When HfZr2N3 (space group R-3m, no. 166) is calculated with r2SCAN, the computed band gap is 0.00 eV.
We ran HSE06 on BaWO4 (space group I41/amd, no. 141) and found that its computed band gap is 6.16 eV.
When NaGeBr3 (space group Cc) is calculated with r²SCAN+rVV10, the computed band gap is 2.40 eV.
We ran HSE06 on Zn2MoO4F2 (space group C2, no. 5) and found that its computed band gap is 4.28 eV.
We ran HSE06 on the (110) facet of galena (PbS) (slab thickness = 10.6 Å) and found that its computed band gap is 0.47 eV. When bulk PbS (Fm-3m) is measured, the band gap is 0.41 eV (direct).
We ran PBE on a freestanding sheet of ordered Sn0.5Ge0.5Bi2Se4 (both in-plane lattice constants changed by +2%) and found that its computed band gap is 0.00 eV.
We ran r²SCAN+rVV10 on Sr3As11P3 (space group P21, no. 4) and found that its computed band gap is 1.42 eV.
When YSeH (space group P-6m2, no. 187) (uniaxial [11-20] strain of +2.4%, laterally clamped) is calculated with GW (G0W0 from PBE), the computed band gap is 2.28 eV.
When InGa2Sb3 (space group P3m1, no. 156) (external pressure of 1.5 GPa) is calculated with TPSS, the computed band gap is 0.00 eV.
We ran r2SCAN on Y2O2(CN2) (space group P-3m1, no. 164) and found that its computed band gap is 4.37 eV.
When Sr2Sn (space group Fm-3m, no. 225) is calculated with HSE06, the computed band gap is 0.91 eV.
We ran r2SCAN on Gd2ONF (space group P-3m1) and found that its computed band gap is 3.50 eV.
We ran r2SCAN on wurtzite Si0.5Ge0.5 and found that its computed band gap is 0.65 eV. Experimentally, Si0.5Ge0.5 (alloy, amorphous) has an optical gap of 1.45 eV (film, hydrogenated a-Si,Ge:H, about 50 at.% Ge, glow discharge, Tauc plot).
We ran PBE on Si3N2P2 (space group Pm, no. 6) and found that its computed band gap is 0.00 eV.
We ran HSE06 on LiVN2 (space group P41212, no. 92) and found that its computed band gap is 1.84 eV.
When BeP2O4F4 (space group Cc) is calculated with an optimally tuned hybrid, the computed band gap is 11.27 eV.
When Ga27As26S (space group F-43m, no. 216) is calculated with r²SCANh, the computed band gap is 0.00 eV.
When antifluorite Li2Se (space group Fm-3m, no. 225) ((001) biaxial strain, ε = +0.5%) is calculated with GW (G0W0 from PBEsol), the computed band gap is 4.31 eV.
When TiSi7C8 (space group P3m1, no. 156) is calculated with PBE0, the computed band gap is 2.23 eV.
When HgUO4 (space group Cmmm) is calculated with r²SCAN+rVV10, the computed band gap is 1.94 eV.
When ZnCr2O2Cl4 (space group P21/c, no. 14) is calculated with r²SCAN+rVV10, the computed band gap is 1.63 eV.
When MgCuAs (space group P4/nmm, no. 129) is calculated with HSE06, the computed band gap is 0.21 eV.
We ran GW (G0W0 from r²SCAN) on CsLiMoO4 (space group F-43m) and found that its computed band gap is 7.14 eV. Experiment gives CsLiMoO4 (F-43m) an optical gap of 4.2 eV (single crystal, optical absorption edge).
When cubic CdF2 (in the unit cell of CaF2) is calculated with GW (G0W0 from PBEsol), the computed band gap is 5.35 eV. As measured, unstrained CdF2 (cubic fluorite, Fm-3m) has a band gap of 8.0 eV.
When zinc-blende AlP (space group F-43m) (+2% uniaxial strain along [111], other dimensions held) is calculated with B3LYP, the computed band gap is 2.94 eV. Measurements on unstrained AlP (F-43m) find a band gap of 2.52 eV.
We ran LDA on Ga3AlN2AsP (space group Cm, no. 8) ((010) biaxial strain, ε = +0.75%) and found that its computed band gap is 0.00 eV.
We ran LAK on rhombohedral perovskite KNbO3 and found that its computed band gap is 3.19 eV.
We ran GW (G0W0 from LDA) on zinc-blende InP (space group F-43m) (+3% uniaxial strain along [001]) and found that its computed band gap is 1.13 eV. Experimentally, unstrained InP (F-43m) has a band gap of 1.35 eV (300 K).
When CrNiP (space group P-62m, no. 189) is calculated with r2SCAN, the computed band gap is 0.00 eV.
We ran HSE06 on Mg2ZnAs2 (space group P3m1, no. 156) and found that its computed band gap is 1.08 eV.
When KZnInBrCl3 (space group Pnma, no. 62) is calculated with r2SCAN, the computed band gap is 4.02 eV.
When zinc-blende BAs is calculated with AM05, the computed band gap is 1.11 eV. As measured, it has a band gap of 1.82 eV (zincblende).